Calculated properties

Q: What does GGA-PBEsol give for a neutral In-site vacancy (V_In) in a sheet of InGaSeTe (pure-element reservoirs, 36-atom supercell)?
A: The formation energy is 1.98 eV.

Task: estimate the r²SCAN result for ellisite (Tl3AsS3) [R3m].
Answer: formation energy per atom -0.40 eV per atom

Q: What does rVV10 give for NbWTe4 [Cm]?
A: The electronic density of states near the Fermi level (within about 0.2 eV) is 0.556 states/eV per atom.

Task: estimate the spin-polarised G0W0@HSE06 result for ZnFeO2 [Fdd2] (start: HSE06).
Answer: HSE06+G0W0 offset of the lowest empty d level above the conduction band minimum 3.00 eV

Q: What does r²SCAN give for SrRh2Cu3 [P6/mmm]?
A: The formation energy with respect to competing phases is -5 meV per atom and the DOS at E_F is 0.63 per eV per atom.

Task: estimate the r²SCAN result for rocksalt NbC.
Answer: electronic density of states near the Fermi level (within about 0.2 eV) 0.352 states/eV per atom, average electron speed at the Fermi level 8.493 10⁵ m/s, free-carrier plasma energy averaged over all directions 7.660 eV and ρ_0λ averaged over transport directions 7.158 10⁻¹⁶ Ω m²

Q: What does GGA-PBEsol give for fcc Cu (6 GPa)?
A: The average volume per atom is 11.0 Å^3/atom.
Measurements on Cu (Fm-3m) at ambient pressure find a volume of 11.50 Å³/atom (diffraction).

Q: What does r²SCAN give for Ag4CoScO4 [P2/m]?
A: The density is 7.94 g/cc, the formation energy with respect to competing phases is 106 meV per atom, the atomisation energy per atom is 4.45 eV per atom and the DOS at E_F is 0.10 per eV per atom.

Task: estimate the r²SCAN result for TiTaH4 [I41/amd].
Answer: formation energy per atom -0.35 eV per atom

Q: What does GGA-PBEsol give for xenotime YPO4 [I41/amd]?
A: The density is 4.292 g/cc, the ⟨d_NN⟩ is 1.673 Å, the unit-cell edge length a is 6.883 Å, the unit-cell parameter c is 6.006 Å and the mean separation ⟨d⟩ between yttrium and its 8 closest neighbors is 2.332 Å.
Measurements on it find a density of 4.307 g/cm³ (xenotime (zircon type), 299 K, X-ray density, X-ray diffraction) and a = 6.89, c = 6.04 Å (xenotime).

Task: estimate the r²SCAN result for MnZrO3 [R3c].
Answer: density 5.32 g/cc, formation energy with respect to competing phases 42 meV per atom and atomisation energy per atom 6.45 eV per atom

Q: What does MACE-MPA-0 (machine-learned potential) give for TiCoCu2 [P4mm]?
A: The minimum optical phonon frequency ω_min at the Γ point (imaginary modes negative) is 140.7 cm-1.

Q: What does r2SCAN+rVV10 give for HfZrBr4 [Pmn21]?
A: The net spin moment is 0.00 μ_B/atom.

Task: estimate the r2SCAN+rVV10 with independent particles and HSE06's gap result for NaNbOF4 [Cc].
Answer: independent-particle electronic dielectric constant 2.55, V_d 40.0, polarization anisotropy of the absorption onset 0.36 eV, photovoltaic efficiency limit for an absorber thickness of 500 nm 0.0 % and α(589 nm) 0.00 per μm

Task: estimate the r2SCAN+rVV10 result for Cs3RbTe4 [Pmc21].
Answer: net spin moment 0.00 μ_B/atom

Task: estimate the r²SCAN result for ThCoH4 [P21/m].
Answer: net spin moment 0.00 μ_B/atom

Q: What does r²SCAN give for Sr2CaNpN4 [Fmm2]?
A: The formation energy per atom is -1.23 eV per atom.

Q: What does GGA-PBEsol give for Cu3Au-type PtCu3 (3 GPa)?
A: The free-carrier plasma energy averaged over all directions is 6.674 eV and the ρ_0λ averaged over transport directions is 8.501 10⁻¹⁶ Ω m².

Task: estimate the r²SCAN result for CsSnAs3O6 [R3].
Answer: heavier-carrier mean m* 1.56 mₑ and electron–hole mass asymmetry (larger mean mass divided by smaller) 1.05

Q: What does GGA-PBE give for cubic SrF2 [Fm-3m]?
A: The minimum optical phonon frequency ω_min at the Γ point (imaginary modes negative) is 208.6 cm-1.

Task: estimate the HSE06@PBE result for MgCdZnTe3 [P3m1].
Answer: calculated smallest direct gap 1.806 eV

Task: estimate the r2SCAN+rVV10 result for KPdGe2 [R-3m].
Answer: average volume per atom 23.6 Å^3/atom

Task: estimate the GGA-PBE result for Na2Cr2O7 [P-31m].
Answer: density 2.23 g/cc and atomisation energy per atom 4.82 eV per atom
When Na2Cr2O7 (P-1) is measured, the density is 2.52 g/cm³ (286 K) and the cohesive energy is 4730.6 kJ/mol (298 K).

Task: estimate the r2SCAN+rVV10 result for Y2O2IBr [P4mm].
Answer: average volume per atom 21.9 Å^3/atom